{"compound": "intermetallic Sc2RhIrIn4", "space_group": "Amm2", "method": "r2SCAN", "⟨V_Bader⟩(Sc) [Å³]": 12.3, "⟨V_Bader⟩(Rh) [Å³]": 23.1, "⟨V_Bader⟩(Ir) [Å³]": 25.9, "⟨V_Bader⟩(In) [Å³]": 22.3}
{"compound": "barium diselenide (BaSe2)", "space_group": "C222_1", "system": "temperature: 300", "method": "r2SCAN+rVV10", "c-axis phonon thermal conductivity κ_ph at T = 300 K (Boltzmann transport equation, r²SCAN meta-GGA) [W/m·K]": 1.52}
{"compound": "BiMnSn2Te5 (bismuth manganese tin telluride)", "space_group": "P2_1", "method": "r2SCAN+rVV10", "V_zz(Bi) [×10²¹ V/m²]": -20.1, "EFG asymmetry (Bi)": 0.25, "abs(C_Q) for Bi [MHz]": 205, "position of the highest-frequency peak in the bismuth NQR spectrum [MHz]": 34.1, "V_zz(Mn) [×10²¹ V/m²]": -1.70, "EFG asymmetry (Mn)": 0.51}
{"compound": "NaCu3Ti4O12 (sodium copper titanium oxide)", "space_group": "Im-3", "method": "r2SCAN", "modulus of rigidity [GPa]": 111, "Young's modulus [GPa]": 285}
{"compound": "CaYSn2", "space_group": "P4/mmm", "method": "LDA", "calculated band gap [eV]": 0.00}
{"compound": "Zr2PdNiZn2In2", "space_group": "P-4m2", "method": "HSE06", "calculated band gap [eV]": 0.00}
{"compound": "D024 Pt3Hf", "method": "r2SCAN + SOC", "remark": "The undoped crystal's own electrons and holes change the coefficient by 10 μV/K or more up to 10²⁰ per cm³ at 300 K, up to 10²¹ at 600 K and up to 10²¹ at 900 K, and the second set's often at heavier doping and lower temperature too. Those values, of which some even have their sign reversed, hang on the overlap, and on giving electrons and holes the same relaxation time. HSE06 gives these bands no gap", "undoped conductivity σ divided by scattering time τ at 300 K [×10¹⁸ per Ω m s]": 62, "undoped conductivity σ divided by scattering time τ at 600 K [×10¹⁸ per Ω m s]": 63, "undoped conductivity σ divided by scattering time τ at 900 K [×10¹⁸ per Ω m s]": 66}
{"compound": "Hf5Si3 (hafnium silicide)", "space_group": "P6_3/mcm", "system": "neutral Hf-site vacancy (VHf), Wyckoff 4d, x = 1/3, y = 2/3, z = 0, hafnium-rich growth", "method": "r2SCAN", "formation enthalpy [eV]": 2.41}
{"compound": "L12 IrMn3", "method": "r2SCAN", "per-atom electron population of the occupied Mn(3d) states": 5.6, "band center ε_3d − E_F of occupied Mn states [eV]": -3.26, "per-atom electron population of the occupied Ir(5d) states": 8.2, "band center ε_5d − E_F of occupied Ir states [eV]": -3.11}
{"compound": "Ba3Sc4O9 (barium scandium oxide)", "space_group": "R-3m", "system": "neutral Ba-site vacancy (VBa), Wyckoff 6c, x = 0, y = 0, z = 0.42, barium-rich", "method": "r2SCAN", "formation energy before geometry optimization [eV]": 9.21}
{"compound": "orthorhombic copper germanium selenide", "space_group": "Imm2", "method": "WC", "average DOS within approximately ±0.2 eV of the Fermi level [states/eV per atom]": 0.180}
{"compound": "CrTlP2O7", "space_group": "P2_1/c", "method": "r2SCAN+U", "energy offset ΔE to the next same-spin valence band [eV]": 0.00}
{"compound": "La5Te4S", "space_group": "I4/mmm", "method": "r2SCAN+rVV10", "CIELAB lightness L*": 51, "a*": 5, "CIE b*": 10, "chroma (C*_ab)": 11}
{"compound": "VRhPt2", "space_group": "P4/mmm", "method": "r2SCAN", "Bader partial charge averaged over V sites [e]": 1.37, "Bader partial charge averaged over Rh sites [e]": -0.18, "Bader partial charge averaged over Pt sites [e]": -0.60}
{"compound": "SrMg3SiN4", "space_group": "I41/a", "system": "Si vacancy, in the growth that favours it most", "method": "r2SCAN with HSE06 band edges", "charge-state -3 formation energy (E_F at the VB maximum) [eV]": 12.07, "charge-state -4 formation energy (E_F at the VB maximum) [eV]": 14.62}
{"compound": "P6222 TaGe2(0001) on R-3m KLaS2(0001)", "method": "r2SCAN+rVV10", "shortest interatomic distance across the interface [Å]": 3.41, "interfacial dipole [eV]": 1.77}
{"compound": "In2Te3", "space_group": "C2/m", "method": "r2SCAN+rVV10", "per-atom electron population of the occupied In(5s) states": 1.1, "band center ε_5s − E_F of occupied In states [eV]": -5.59, "per-atom electron population of the occupied In(5p) states": 1.7, "per-atom electron population of the occupied Te(5s) states": 1.7, "band center ε_5s − E_F of occupied Te states [eV]": -10.57, "per-atom electron population of the occupied Te(5p) states": 4.3}
{"compound": "NpIr2Si2", "space_group": "P4/nmm", "system": "+2.25% uniaxial strain along [001], other dimensions held", "method": "vdW-DF-cx", "remark": "not the ground state", "average DOS within approximately ±0.2 eV of the Fermi level [states/eV per atom]": 1.755, "spin polarization around the Fermi energy [%]": 72.47, "largest local magnetic moment (spin contribution) [μ_B]": 3.411}
{"compound": "intermetallic Na4ZnBi2", "space_group": "R-3m", "method": "PET-MAD-S 1.6+D3(BJ) (machine-learned potential)", "remark": "without LO-TO splitting", "top zone-centre optical mode [cm-1]": 268}
{"compound": "KHCl2", "space_group": "P2_1/m", "system": "lattice parameters set to TlHCl2 values", "method": "HSE06+BSE", "lowest direct exciton binding energy [eV]": 1.585, "E_X (lowest bright state) [eV]": 5.123, "BSE refractive index at 589 nm": 1.708}
{"compound": "Pd7SnSb2Te2", "space_group": "I4/mmm", "system": "121Sb Mössbauer spectrum", "method": "r2SCAN", "Sb Mössbauer isomer shift with respect to InSb [mm/s]": -0.24, "nuclear quadrupole coupling constant of antimony [mm/s]": 8.29, "V_zz(Sb) [×10²¹ V/m²]": -18.9, "EFG asymmetry (Sb)": 0.00}
{"compound": "intermetallic SrYPt2Zn2", "space_group": "P-3m1", "method": "r2SCAN", "bandgap calculated with spin–orbit coupling (SOC) [eV]": 0.00}
{"compound": "Ga2Ba3GeSi", "space_group": "Imm2", "method": "r2SCAN", "Bader partial charge averaged over Ba sites [e]": 1.17, "Bader partial charge averaged over Ga sites [e]": -0.45, "Bader partial charge averaged over Ge sites [e]": -1.32, "Bader partial charge averaged over Si sites [e]": -1.29}
{"compound": "Sc4Ru2PtSn", "space_group": "R-3m", "method": "r2SCAN", "interband contribution to ε_2 at 3 eV": 13, "interband contribution to ε_2 at 5 eV": 11}
{"compound": "intermetallic Ta5Nb4Pd2", "space_group": "C2/m", "method": "r2SCAN", "reflectance at 450 nm [%]": 57, "reflectance at 550 nm [%]": 62, "reflectance at 633 nm [%]": 65, "reflectance at 650 nm [%]": 65}
{"compound": "CaTaO2N", "space_group": "Pmc21", "system": "on the r2SCAN structure", "method": "PBEsol with ACBN0's U's", "calculated band gap [eV]": 1.92, "experimental value": "CaTaO2N (orthorhombic perovskite, Pnma): band gap = 2.4 eV (powder, diffuse reflectance)"}
{"compound": "Zn6S5O", "space_group": "Pm", "method": "HSE06", "E_form [eV/atom]": -1.00}
{"compound": "BePbSb2 (beryllium lead antimonide)", "space_group": "I-42d", "method": "HSEsol", "average DOS within approximately ±0.4 eV of the Fermi level [states/eV per atom]": 0.074}
{"compound": "tetragonal double perovskite GaSr2SbO6", "system": "substitutional Ho impurity at the Sr site (HoSr), under the most favorable growth conditions for the defect", "method": "r2SCAN with HSE06 band edges", "ΔH_f (E_F = E_VBM + E_g/2) [eV]": 0.20}
{"compound": "intermetallic CoNiAgAl3", "space_group": "I4/mmm", "method": "PBEsol", "volume [Å^3/atom]": 13.0}
{"compound": "C14H8N2O8", "space_group": "Aea2", "method": "r2SCAN+rVV10", "E_hull [meV atom⁻¹]": 198, "cohesion energy [eV/atom]": 5.46, "mass per unit volume [g/cm³]": 1.77}
{"compound": "W2NCl8", "space_group": "P-1", "method": "r2SCAN+U+rVV10", "V_zz(W) [×10²¹ V/m²]": -14.9, "EFG asymmetry (W)": 0.30, "V_zz(N) [×10²¹ V/m²]": 3.61, "EFG asymmetry (N)": 0.99, "abs(C_Q) for N [MHz]": 1.78, "position of the highest-frequency peak in the nitrogen NQR spectrum [MHz]": 1.78}